compound, symmetry, theory, result, measured
Mn3Cu4Ge2, P-62m, r2SCAN meta-GGA, Mn 3d partial density of states at the Fermi level per eV per Mn atom 0.29; Cu 3d partial density of states at the Fermi level per eV per Cu atom 0.060; Ge 4s partial density of states at the Fermi level per eV per Ge atom 0.056; Ge 4p partial density of states at the Fermi level per eV per Ge atom 0.20, -
Ga4Se3, Pnnm, HSE06 hybrid DFT, theoretical band gap 1.21 eV, -
C4H4O4N2, P2_1/c, r2SCAN+rVV10, formation energy relative to the convex hull 704 meV/atom; cohesive energy of the solid 4.46 eV atom⁻¹; crystallographic density D_x 1.73 g/cm3, -
Ba3Sc(CO3)F7, Cmcm, r2SCAN+rVV10, mean atomic volume 15.1 Å^3/atom, volume = 15.43 Å³/atom (diffraction)